* tetragonal BaO2, (001) in-plane biaxial strain of +2.4%, no out-of-plane cell relaxation: vdW-DF2 lowest optical phonon frequency at Γ (imaginary shown as negative) 40.87 cm^-1
* Al3GaO6 (R3), +1.5% (0001) biaxial strain: DFT-r2SCAN lowest optical phonon frequency at Γ (imaginary shown as negative) 214.5 cm^-1
* fluorite-type H2La: DFT (LDA) lowest optical phonon frequency at Γ (imaginary shown as negative) 857.5 cm^-1
* La3NSc (Pm-3m): DFT-PBEsol lowest optical phonon frequency at Γ (imaginary shown as negative) 73.52 cm^-1, e-ph coupling constant 0.689, electron mean free path (EMFP) at room temperature 3.005 nm
* cubic Cl2Sr, (001) in-plane biaxial strain of +3%, no out-of-plane cell relaxation: PBE+D3(BJ) lowest optical phonon frequency at Γ (imaginary shown as negative) 117.2 cm^-1
* B2CoPd (Pmn2_1): PET-OMat-S (machine-learned potential) lowest optical phonon frequency at Γ (imaginary shown as negative) 132.4 cm^-1
* wurtzite BP (P6_3mc): r2SCAN+D3(BJ) lowest optical phonon frequency at Γ (imaginary shown as negative) 224.1 cm^-1
* L12 Cu3Pt: SevenNet-l3i5 (machine-learned potential) lowest optical phonon frequency at Γ (imaginary shown as negative) 123.7 cm^-1
* TiSi (Cmmm), +0.5% uniaxial strain along [001]: PET-OMat-S (machine-learned potential) lowest optical phonon frequency at Γ (imaginary shown as negative) 142.0 cm^-1
* C2HfSi (P3m1): DFT (LDA) lowest optical phonon frequency at Γ (imaginary shown as negative) 162.3 cm^-1
* Al2AsInP2 (I-4m2): GFN1-xTB (tight binding) lowest optical phonon frequency at Γ (imaginary shown as negative) 58.74 cm^-1
* Ru: EAM (force field) lowest optical phonon frequency at Γ (imaginary shown as negative) 159.4 cm^-1
* wurtzite GaN (P63mc): DFT-PBEsol lowest optical phonon frequency at Γ (imaginary shown as negative) 137.9 cm^-1, average κL at room temperature 222.2 W m⁻¹ K⁻¹, lattice contribution to the thermal conductivity normal to the c axis at room temperature 225.6 W m⁻¹ K⁻¹, c-axis lattice thermal conductivity at room temperature 215.5 W m⁻¹ K⁻¹, direction-averaged lattice contribution to the thermal conductivity at room temperature with every element isotopically pure 300.3 W m⁻¹ K⁻¹ [expt.: thermal conductivity 210 W/(m K) (300 K), thermal conductivity 215 W/(m K) (wurtzite, in the basal plane, low defect density, natural isotopes), thermal conductivity 2 W/(cm K) (single crystal, 1e+18 carriers per cm³, along c, 298 K, n-type, laser flash)]
* InN2Sc (R-3m), -0.75% (0001) biaxial strain: PET-OMat-S+D3(BJ) (machine-learned potential) lowest optical phonon frequency at Γ (imaginary shown as negative) 145.2 cm^-1
* hcp Cd: vdW-DF-C09 lowest optical phonon frequency at Γ (imaginary shown as negative) 46.69 cm^-1
* NNb (P6_3mc): DFT-PBEsol lowest optical phonon frequency at Γ (imaginary shown as negative) 97.66 cm^-1
* SbScZn (F-43m): DFT-PBEsol lowest optical phonon frequency at Γ (imaginary shown as negative) 127.4 cm^-1
* GaInSb2 (P3m1), -2% (10-10) biaxial strain: DFT (LDA) lowest optical phonon frequency at Γ (imaginary shown as negative) 19.75 cm^-1
* TaNbS5 (Pmm2): MACE-MPA-0 (machine-learned potential) lowest optical phonon frequency at Γ (imaginary shown as negative) -57.03 cm^-1
* NaMgAs (P4/nmm), -1% biaxial strain in the (001) plane: DFT-PBEsol lowest optical phonon frequency at Γ (imaginary shown as negative) 91.52 cm^-1, average κL at room temperature 2.926 W m⁻¹ K⁻¹, lattice contribution to the thermal conductivity normal to the c axis at room temperature 3.509 W m⁻¹ K⁻¹, c-axis lattice thermal conductivity at room temperature 1.762 W m⁻¹ K⁻¹, direction-averaged lattice contribution to the thermal conductivity at room temperature with every element isotopically pure 2.984 W m⁻¹ K⁻¹
* AlBP2 (P-4m2), -1.5% biaxial strain in the (110) plane: DFT-PBEsol lowest optical phonon frequency at Γ (imaginary shown as negative) 173.6 cm^-1
* VAu7 (Fm-3m): PET-OMat-S (machine-learned potential) lowest optical phonon frequency at Γ (imaginary shown as negative) 43.91 cm^-1
* L12 PdCu3 (Pm-3m): DFT-r2SCAN lowest optical phonon frequency at Γ (imaginary shown as negative) 147.5 cm^-1
* B6O (R-3m), -3% (0001) biaxial strain: DFT-PBEsol lowest optical phonon frequency at Γ (imaginary shown as negative) 374.6 cm^-1, average κL at room temperature 283.6 W m⁻¹ K⁻¹, lattice contribution to the thermal conductivity normal to the c axis at room temperature 317.1 W m⁻¹ K⁻¹, c-axis lattice thermal conductivity at room temperature 216.7 W m⁻¹ K⁻¹, direction-averaged lattice contribution to the thermal conductivity at room temperature with every element isotopically pure 325.4 W m⁻¹ K⁻¹
* LiAlSi (F-43m): DFT-PBEsol lowest optical phonon frequency at Γ (imaginary shown as negative) 349.0 cm^-1
* NaGaSeTe (P4/mmm): PET-OMAD-S (machine-learned potential) lowest optical phonon frequency at Γ (imaginary shown as negative) -102.1 cm^-1
* B2 AlCo, +2.25% uniaxial deformation along [110], cell otherwise fixed: DFT-PBEsol lowest optical phonon frequency at Γ (imaginary shown as negative) 310.4 cm^-1, e-ph coupling constant 0.068, electron mean free path (EMFP) at room temperature 59.15 nm
* zinc blende GeSi, (001) in-plane biaxial strain of -2.4%, no out-of-plane cell relaxation: DFT-PBEsol lowest optical phonon frequency at Γ (imaginary shown as negative) 428.8 cm^-1
* B2 IrAl (Pm-3m), -0.5% biaxial strain in the (001) plane: DFT-PBE lowest optical phonon frequency at Γ (imaginary shown as negative) 291.6 cm^-1
* MgO8Sc4Zn (F-43m): SevenNet-0+D3(BJ) (machine-learned potential) lowest optical phonon frequency at Γ (imaginary shown as negative) 116.0 cm^-1
* AlHfN4Zr2 (I-4m2): DFT-PBEsol lowest optical phonon frequency at Γ (imaginary shown as negative) 68.33 cm^-1, phonon-induced electrical resistivity parallel to the basal plane at room temperature 11.38 μΩ cm, phonon-induced electrical resistivity in the c direction at room temperature 43.30 μΩ cm, e-ph coupling constant 0.454, electron mean free path (EMFP) at room temperature 7.913 nm
* tetragonal perovskite KNbO3, -1.6% (001) biaxial strain: DFT-PBE lowest optical phonon frequency at Γ (imaginary shown as negative) 110.7 cm^-1, mean clamped-ion dielectric constant 4.915, mean long-wavelength refractive index 2.217, extraordinary minus ordinary refractive index -0.368 [expt.: unstrained KNbO3 (Amm2): electronic permittivity 4.69, refractive index 2.2 (single crystal, at 633 nm), size of the birefringence 0.1478 (single crystal)]